Calculated properties

compound & symmetry & case & theory & result & measured \\
\hline
SrMg₃In₂ & C2/m & - & r²SCAN & Sr-site V_zz 0.99 ×10²¹ V/m²; EFG asymmetry parameter η at the Sr site 0.66; Sr NQCC (absolute value) 7.27 MHz; highest zero-field quadrupole resonance frequency of the Sr nuclei 1.17 MHz & - \\
Sr₂AcPaO₆ & P2₁/c & - & r²SCAN & Sr-site V_zz -7.09 ×10²¹ V/m²; EFG asymmetry parameter η at the Sr site 0.61; Sr NQCC (absolute value) 52.3 MHz; highest zero-field quadrupole resonance frequency of the Sr nuclei 8.45 MHz; Ac-site V_zz 21.1 ×10²¹ V/m²; EFG asymmetry parameter η at the Ac site 0.79 & - \\
antiperovskite MgCo3C & Pm-3m & - & r²SCAN & ε_2 at 3 eV excluding the intraband (Drude) term 8.4; ε_2 at 5 eV excluding the intraband (Drude) term 5.7 & - \\
Mn₂SnSe₄ & Pnma & - & r²SCAN+rVV10 shifted to the HSE06 gap & theoretical offset of the absorption onset above the band gap 0.33 eV; photon energy hν at the 10 per micron onset of direct absorption 2.41 eV; direct optical absorption coefficient α at λ = 589 nm 5.4 per μm; photovoltaic efficiency limit of a 0.5 μm film from direct optical transitions 22.6 % & - \\
Ba₃P₂ (tribarium diphosphide) & Ia3̄ & - & r²SCAN+rVV10 & Pugh's ratio B/G 3.33; P-wave velocity V_P 3.25 km/s; transverse acoustic velocity 1.51 km/s; average speed of sound 1.70 km/s; characteristic Debye temperature Θ 145 K; minimum lattice thermal conductivity κ_min 0.29 W m⁻¹ K⁻¹ & - \\
CsYMnCl₆ & P312 & - & r²SCAN+U+rVV10 & ⟨q_Bader⟩(Cs) 0.90 e; ⟨q_Bader⟩(Y) 2.19 e; ⟨q_Bader⟩(Mn) 1.46 e; ⟨q_Bader⟩(Cl) -0.76 e & - \\
Ba₂MgF₆ & I4/mmm & n-type carriers & r²SCAN + spin-orbit coupling & S (600 K, doping 1e+18 cm⁻³) -536 μV K⁻¹; S (600 K, doping 1e+19 cm⁻³) -340 μV K⁻¹; S (600 K, doping 1e+20 cm⁻³) -158 μV K⁻¹; S (600 K, doping 1e+21 cm⁻³) -55 μV K⁻¹ & - \\
Zr₃S & Cmcm & - & r²SCAN & enthalpy of formation -0.91 eV per atom & - \\
SrNiSi & P4/nmm & (001) in-plane biaxial strain of -1% & GGA-PBEsol & theoretical band gap E_g 0.00 eV & - \\
ordered Mg₀.₂₅Cd₀.₇₅Se & P4̄3m & Cd-on-Se antisite, at the chemical potential limit most favorable to the defect & r²SCAN+rVV10 with HSE06 band edges & formation energy in the +2 charge state with the Fermi level at the valence band maximum -0.25 eV & - \\
SrAgIn₂ & R3m & - & r²SCAN & reflectance trough wavelength 490 nm; dip reflectance 46 % & - \\
NiV₁₁O₁₈ & P1 & - & r²SCAN+U & ⟨q_Bader⟩(Ni) 1.31 e; ⟨q_Bader⟩(V) 1.97 e; ⟨q_Bader⟩(O) -1.28 e & - \\
Sc4Rh12P & Im-3m & - & r²SCAN & average volume of scandium atoms by Bader partitioning 9.8 Å^3; average volume of rhodium atoms by Bader partitioning 17.1 Å^3; average volume of phosphorus atoms by Bader partitioning 10.3 Å^3 & - \\
CdTe2 & Pbca & - & HSE & theoretical smallest direct gap 0.99 eV & - \\
Y2SnGe & P21/m & - & r²SCAN & shear modulus of elasticity 47.8 GPa; Young's modulus 119 GPa; Poisson's ratio 0.24; mass per unit volume 6.09 g/cm3; B 75.8 GPa; elastic anisotropy index Aᵁ 1.0 & - \\
gahnite (zinc aluminate) & - & - & PBE+D3 & isotropic shear modulus 102 GPa; polycrystalline Young's modulus E 261 GPa; Poisson's ratio (polycrystalline average) 0.279; elastic tensor component C11 282 GPa; elastic tensor component C12 154 GPa; elastic tensor component C13 154 GPa & shear modulus = 95.1 GPa (gahnite, Voigt-Reuss-Hill average, Brillouin scattering), Young's modulus = 282 GPa (polycrystal), C11 = 295 GPa (spinel, single crystal, 298 K, Brillouin scattering), C12 = 163 GPa (spinel, single crystal, 298 K, Brillouin scattering) \\
Ba6Sc2Al4O15 & P2/c & - & HSE & theoretical band gap E_g 5.37 eV & - \\
Ba₂PtZn₃Ga₄ & P4̄m2 & - & r²SCAN & ε_2 at 0.5 eV excluding the intraband (Drude) term 58; ε_2 at 0.75 eV excluding the intraband (Drude) term 40; ε_2 at 1 eV excluding the intraband (Drude) term 27; ε_2 at 1.25 eV excluding the intraband (Drude) term 31; ε_2 at 1.5 eV excluding the intraband (Drude) term 27; ε_2 at 2 eV excluding the intraband (Drude) term 16 & - \\
NdZnPO & R3̄m & hole carriers & r²SCAN + spin-orbit coupling & S (600 K, doping 1e+18 cm⁻³) 598 μV K⁻¹; S (600 K, doping 1e+19 cm⁻³) 401 μV K⁻¹; S (600 K, doping 1e+20 cm⁻³) 209 μV K⁻¹; S (600 K, doping 1e+21 cm⁻³) 45 μV K⁻¹ & - \\
Rb₂AgCmBr₆ & Fm3̄m & - & r²SCAN+rVV10 & atomic volume 35.2 Å^3/atom & - \\
Cs4AgI2Cl & P2/m & - & r²SCAN+rVV10 & Ag-site V_zz 0.63 ×10²¹ V/m²; EFG asymmetry parameter η at the Ag site 0.99; Cl-site V_zz 0.31 ×10²¹ V/m²; EFG asymmetry parameter η at the Cl site 0.94; Cl NQCC (absolute value) 0.617 MHz; highest zero-field quadrupole resonance frequency of the Cl nuclei 0.351 MHz & - \\
Cs₃AuS & Pnma & - & r²SCAN+rVV10 & ΔE_hull 53 meV/atom; E_coh 2.69 eV per atom; mass per unit volume 4.95 g/cm3; formation energy with SOC -0.818 eV per atom & - \\
Zr₅W₃Re₄Si₆ & Amm2 & - & r²SCAN & atomic volume 15.9 Å^3/atom & - \\
Mo₂TcGe & P4₂/mmc & (221) facet & GGA-PBEsol & specific surface energy 2.63 J/m² & - \\